Calculated properties

## HgCd3SeTe3 (space group P3m1)
GGA-PBEsol results
softest optical mode frequency at q = 0 (negative if unstable): 20.11 cm^-1

## film of YSe(100) on tetragonal PbTiO3(100)
r2SCAN+rVV10 results
remark: this method failed a lab check: work of separation
interfacial work of separation: 2.77 J m⁻²

## NaGd2WO6 (space group C2/m)
r2SCAN+U results
magnitude of the Gd spin magnetic moment with spin-orbit coupling: 6.82 Bohr magnetons
magnitude of the W spin magnetic moment with spin-orbit coupling: 0.41 Bohr magnetons

## apatite-type Ca5V3O13H (space group P63)
r2SCAN+U results
calculated Eg: 4.31 eV

## Ta2CrTe6 (space group P-1)
r2SCAN+rVV10 results
monolayer work function: 4.75 eV
single-layer total magnetization: 0.55 μB per formula unit
out-of-plane distance between a layer's outermost nuclei: 3.82 Å
relaxation strain of the exfoliated layer: 0.0 %
bulk interlayer spacing: 6.94 Å
closest interlayer contact distance: 3.91 Å

## Sc2ZrPdPt2 (space group C2/c), +2% biaxial strain in the (001) plane, other dimensions held
GGA-PBEsol results
remark: without LO-TO splitting
top zone-centre optical mode: 223 cm^-1

## big-cube NiZr2
r²SCAN results
shear modulus: 28 GPa
elastic modulus: 78 GPa
lab value: NiZr2 (I4/mcm): Young's modulus = 76.82 GPa (polycrystal, film, nanoindentation)

## CoTi3Sn2P6O24 (space group P1)
r2SCAN+U results
shear modulus: 43.4 GPa
elastic modulus: 101 GPa
Poisson's ratio: 0.17
density ρ: 3.57 g cm⁻³
K: 49.0 GPa
universal elastic anisotropy (AU): 0.30